Calculated properties

r2SCAN, for the best-conducting or the mean polarisation run on CsCl-type CaTl [Pm-3m] finished: lowest plasmon energy (best-conducting or mean polarization) = 10.53 eV
r2SCAN+U run on Be1 Cd1 Cr1 F4 [P4/n] finished: formation energy = -2.53 eV per atom
PBEsol run on Na1 O2 Tl1 [R-3m], -2% biaxial strain in the (0001) plane finished: relative change in the (0001) interplanar spacing = 1.554 %
GFN1-xTB (tight binding) run on Ge1 Sn1 [Imm2], +2.4% biaxial strain in the (100) plane, other dimensions held finished: elastic strain energy = 13.59 meV per atom, mean biaxial stress (tension positive) = 3.052 GPa
r2SCAN run on Br6 Cs2 Cu1 La1 [Fm-3m] finished: formation energy = -1.80 eV per atom
r2SCAN+rVV10 run on Hg1 Pb1 Se4 Tl2 [I-42m] finished: bulk modulus = 30 GPa
PET-OMAD-S (machine-learned potential) run on In1 Na1 Se2 [I4/mcm] finished: volume = 24.6 Å^3/atom [experiment: In1 Na1 Se2 (R-3m): volume = 23.79 Å³/atom (diffraction)]
r2SCAN+rVV10 run on Mn1 Ni2 Se3 [P6_3/mcm] finished: ρ_calc = 6.62 g/cc, energy relative to competing phases = 29 meV per atom, cohesive energy (E_coh) = 4.09 eV per atom